Computed values

[DD-r2SCANH] Al2PAs (space group Pmn21): computed direct band gap = 2.536 eV
[HSE03] GaBP₂ (space group No. 160), uniaxial [1-100] strain of +1.5%: computed direct band gap = 1.755 eV
[TASK] CuAlSnS₄ (space group No. 82): computed direct band gap = 1.993 eV
[r2SCAN] SrPdF₆ (space group No. 225), +3% biaxial (001) strain at constant perpendicular cell length: computed direct band gap = 2.581 eV
[r2SCAN+D4] 10H-SiC (space group No. 156): computed direct band gap = 3.548 eV [experiment: SiC (3C, F-43m): smallest direct gap 5.8 eV (X5v-X1c critical point transition, assigned with band calculation, reflectivity)]
[HSE06] KCuC2 (space group P4/mmm): computed direct band gap = 3.139 eV, hole effective mass (harmonic mean over directions) = 1.042 m_0, modulus of rigidity (Hill average) = 16.09 GPa, Young's modulus (Voigt–Reuss–Hill average) = 41.41 GPa, C11 = 30.11 GPa, C12 = 12.27 GPa
[HSE06] rutile NiF₂ (space group No. 136): computed direct band gap = 5.987 eV, highest spin magnetic moment among all atomic sites = 1.780 μB [experiment: band gap 9.0 eV, ordered moment 2 μB (tetragonal, for Ni, 23 K)]
[r2SCAN0] TaNb₂BiO₁₀ (space group No. 8), at 8 GPa: computed direct band gap = 3.888 eV
[TASK] C₆H₉BrN₂Se₂ (space group No. 15): computed direct band gap = 2.890 eV
[HISS] TlBiTe2 (space group R3m): computed direct band gap = 1.023 eV
[DD-r2SCANH] Mg₆GeO₈ (space group No. 225), -0.8% (001) biaxial strain: computed direct band gap = 8.105 eV
[AM05] CuPN2 (space group I-42d): computed direct band gap = 1.960 eV
[HSE06] InAlSe₃ (space group No. 155): computed direct band gap = 1.136 eV
[HSE06] stannite Cu₂HgGeS₄ (space group No. 121): computed direct band gap = 1.178 eV [experiment: Cu2HgGeS4 (high-temperature orthorhombic, Pmn21): band gap 1.6 eV]
[HSE06] (100)-oriented ramsdellite TiO₂ surface (space group No. 62), 4.7 Å thick film: computed direct band gap = 4.899 eV [experiment: bulk TiO2 (anatase, I41/amd): smallest direct gap 3.98 eV (experiment quoted from earlier work)]
[PBEsol+U] AuScO2 (space group R-3m): computed direct band gap = 1.829 eV